- defect chalcopyrite mercury gallium telluride (HgGa2Te4): PET-OMAD-S (machine-learned potential) frequency of the lowest Γ-point optical mode (negative values denote imaginary frequencies) 40.70 cm⁻¹, directionally averaged linear coefficient of thermal expansion (CTE) at 300 K 8.665 ppm/K, thermodynamic Grüneisen parameter γth at 300 K 0.577, isobaric heat capacity Cp at T = 300 K 170.03 J/(mol K), entropy (298.15 K) 319.69 J/(mol K)
- Cd2STe (R3m): DFT (PBEsol) frequency of the lowest Γ-point optical mode (negative values denote imaginary frequencies) 34.92 cm⁻¹, directionally averaged linear coefficient of thermal expansion (CTE) at 300 K 5.491 ppm/K, thermodynamic Grüneisen parameter γth at 300 K 0.591, isobaric heat capacity Cp at T = 300 K 95.72 J/(mol K), entropy (298.15 K) 168.20 J/(mol K)
- AlB2-type NbB2 (P6/mmm), at 6 GPa: PET-OMAD-S (machine-learned potential) frequency of the lowest Γ-point optical mode (negative values denote imaginary frequencies) 417.8 cm⁻¹, directionally averaged linear coefficient of thermal expansion (CTE) at 300 K 7.221 ppm/K, basal-plane linear expansion coefficient α⊥ at 300 K 1.760 ppm/K, linear thermal expansion coefficient parallel to the c axis at 300 K 18.14 ppm/K, thermodynamic Grüneisen parameter γth at 300 K 1.830, isobaric heat capacity Cp at T = 300 K 49.50 J/(mol K); vs measured: NbB2 (P6/mmm) at ambient pressure: linear thermal expansion coefficient = 8 10⁻⁶/K, linear thermal expansion coefficient = 5.51 10⁻⁶/K (polycrystal, in the basal plane, 298 to 1023 K, high-temperature X-ray diffraction), linear thermal expansion coefficient = 8.5 10⁻⁶/K (powder, along c, 300 K, high-temperature X-ray diffraction); NbB2 (hexagonal, P6/mmm) at ambient pressure: heat capacity = 48 J/(mol K)
- delafossite YCuO2 (R-3m): DFT (PBEsol) frequency of the lowest Γ-point optical mode (negative values denote imaginary frequencies) 121.3 cm⁻¹, basal-plane linear expansion coefficient α⊥ at 300 K 2.526 ppm/K, thermodynamic Grüneisen parameter γth at 300 K 0.280, isobaric heat capacity Cp at T = 300 K 81.32 J/(mol K), entropy (298.15 K) 98.72 J/(mol K)
- kotulskite (palladium monotelluride) (PdTe): DFT (PBEsol) frequency of the lowest Γ-point optical mode (negative values denote imaginary frequencies) 75.75 cm⁻¹, directionally averaged linear coefficient of thermal expansion (CTE) at 300 K 12.44 ppm/K, basal-plane linear expansion coefficient α⊥ at 300 K 12.35 ppm/K, linear thermal expansion coefficient parallel to the c axis at 300 K 12.60 ppm/K, thermodynamic Grüneisen parameter γth at 300 K 2.236, isobaric heat capacity Cp at T = 300 K 50.64 J/(mol K); vs measured: heat capacity = 51.3 J/(mol K) (kotulskite, 298.15 K)
- GaAlN2 (R-3m): DFT (PBEsol) frequency of the lowest Γ-point optical mode (negative values denote imaginary frequencies) 195.6 cm⁻¹, directionally averaged linear coefficient of thermal expansion (CTE) at 300 K 8.815 ppm/K, basal-plane linear expansion coefficient α⊥ at 300 K 8.819 ppm/K, linear thermal expansion coefficient parallel to the c axis at 300 K 8.806 ppm/K, thermodynamic Grüneisen parameter γth at 300 K 1.927, isobaric heat capacity Cp at T = 300 K 73.72 J/(mol K)
- AuGaO2 (P63/mmc): DFT (PBEsol) frequency of the lowest Γ-point optical mode (negative values denote imaginary frequencies) 50.35 cm⁻¹, directionally averaged linear coefficient of thermal expansion (CTE) at 300 K 7.841 ppm/K, basal-plane linear expansion coefficient α⊥ at 300 K 9.304 ppm/K, linear thermal expansion coefficient parallel to the c axis at 300 K 4.916 ppm/K, thermodynamic Grüneisen parameter γth at 300 K 1.430, isobaric heat capacity Cp at T = 300 K 80.88 J/(mol K)
- AgAl3 (Cmmm): DFT (PBEsol) frequency of the lowest Γ-point optical mode (negative values denote imaginary frequencies) 91.11 cm⁻¹, directionally averaged linear coefficient of thermal expansion (CTE) at 300 K 20.04 ppm/K, thermodynamic Grüneisen parameter γth at 300 K 2.337, isobaric heat capacity Cp at T = 300 K 97.80 J/(mol K), entropy (298.15 K) 130.76 J/(mol K)
- L12 ScGa3 (Pm-3m): PET-OMAD-S (machine-learned potential) frequency of the lowest Γ-point optical mode (negative values denote imaginary frequencies) 123.8 cm⁻¹, directionally averaged linear coefficient of thermal expansion (CTE) at 300 K 18.90 ppm/K, thermodynamic Grüneisen parameter γth at 300 K 1.847, isobaric heat capacity Cp at T = 300 K 98.16 J/(mol K), entropy (298.15 K) 142.68 J/(mol K)
- C15 CaIr2 (Fd-3m): DFT (PBEsol) frequency of the lowest Γ-point optical mode (negative values denote imaginary frequencies) 64.61 cm⁻¹, directionally averaged linear coefficient of thermal expansion (CTE) at 300 K 10.02 ppm/K, thermodynamic Grüneisen parameter γth at 300 K 2.407, isobaric heat capacity Cp at T = 300 K 75.24 J/(mol K), entropy (298.15 K) 117.87 J/(mol K)
- silver indium telluride chalcopyrite (AgInTe2): DFT (PBEsol) frequency of the lowest Γ-point optical mode (negative values denote imaginary frequencies) 30.61 cm⁻¹, directionally averaged linear coefficient of thermal expansion (CTE) at 300 K 5.142 ppm/K, thermodynamic Grüneisen parameter γth at 300 K 0.562, isobaric heat capacity Cp at T = 300 K 97.56 J/(mol K), entropy (298.15 K) 189.44 J/(mol K); vs measured: linear thermal expansion coefficient = 4.3 10⁻⁶/K (chalcopyrite, polycrystal)
- Li2O (Fm-3m), at 10 GPa: DFT-LDA frequency of the lowest Γ-point optical mode (negative values denote imaginary frequencies) 561.8 cm⁻¹, directionally averaged linear coefficient of thermal expansion (CTE) at 300 K 11.19 ppm/K, thermodynamic Grüneisen parameter γth at 300 K 1.201, isobaric heat capacity Cp at T = 300 K 46.92 J/(mol K), entropy (298.15 K) 28.395 J/(mol K); vs measured: Li2O (Fm-3m) at ambient pressure: linear thermal expansion coefficient = 33.6 10⁻⁶/K (298 to 1273 K), heat capacity = 54.1 J/(mol K) (298 K), standard entropy = 37.93 J/(mol K) (298 K)
- BaO (P63/mmc): DFT (PBEsol) frequency of the lowest Γ-point optical mode (negative values denote imaginary frequencies) 75.40 cm⁻¹, directionally averaged linear coefficient of thermal expansion (CTE) at 300 K 9.619 ppm/K, basal-plane linear expansion coefficient α⊥ at 300 K 5.339 ppm/K, linear thermal expansion coefficient parallel to the c axis at 300 K 18.18 ppm/K, thermodynamic Grüneisen parameter γth at 300 K 1.135, isobaric heat capacity Cp at T = 300 K 46.80 J/(mol K); vs measured: BaO (Fm-3m): linear thermal expansion coefficient = 17.8 10⁻⁶/K (mean), heat capacity = 47.45 J/(mol K) (298 K); BaO (cubic, Fm-3m): linear thermal expansion coefficient = 17.8 10⁻⁶/K; BaO (rock salt, Fm-3m): Grüneisen parameter = 1.598 (296 K)
- sinoite (disilicon dinitride oxide) (Si2N2O): DFT (PBEsol) frequency of the lowest Γ-point optical mode (negative values denote imaginary frequencies) 175.5 cm⁻¹, directionally averaged linear coefficient of thermal expansion (CTE) at 300 K 1.408 ppm/K, thermodynamic Grüneisen parameter γth at 300 K 0.278, isobaric heat capacity Cp at T = 300 K 69.65 J/(mol K), entropy (298.15 K) 53.95 J/(mol K); vs measured: linear thermal expansion coefficient = 3.55 10⁻⁶/K (polycrystal, 100% dense, 293 to 1073 K, differential dilatometry), standard entropy = 45.35 J/(mol K) (sinoite, 298.15 K)
- WC-type tantalum monocarbide (TaC): PET-OMAD-S (machine-learned potential) frequency of the lowest Γ-point optical mode (negative values denote imaginary frequencies) 445.1 cm⁻¹, directionally averaged linear coefficient of thermal expansion (CTE) at 300 K 6.613 ppm/K, basal-plane linear expansion coefficient α⊥ at 300 K 5.674 ppm/K, linear thermal expansion coefficient parallel to the c axis at 300 K 8.491 ppm/K, thermodynamic Grüneisen parameter γth at 300 K 1.826, isobaric heat capacity Cp at T = 300 K 39.94 J/(mol K); vs measured: TaC (Fm-3m): linear thermal expansion coefficient = 6.29 10⁻⁶/K (293 to 1373 K), linear thermal expansion coefficient = 6.46 10⁻⁶/K, linear thermal expansion coefficient = 6.7 10⁻⁶/K (ceramic, mean up to this temperature), heat capacity = 8.79 cal/(mol K) (298 K)
- A15 V3Sn: DFT (PBEsol) frequency of the lowest Γ-point optical mode (negative values denote imaginary frequencies) 93.05 cm⁻¹, directionally averaged linear coefficient of thermal expansion (CTE) at 300 K 8.607 ppm/K, thermodynamic Grüneisen parameter γth at 300 K 1.710, isobaric heat capacity Cp at T = 300 K 97.28 J/(mol K), entropy (298.15 K) 120.04 J/(mol K); vs measured: standard entropy = 124.7 J/(mol K) (cubic, 298 K)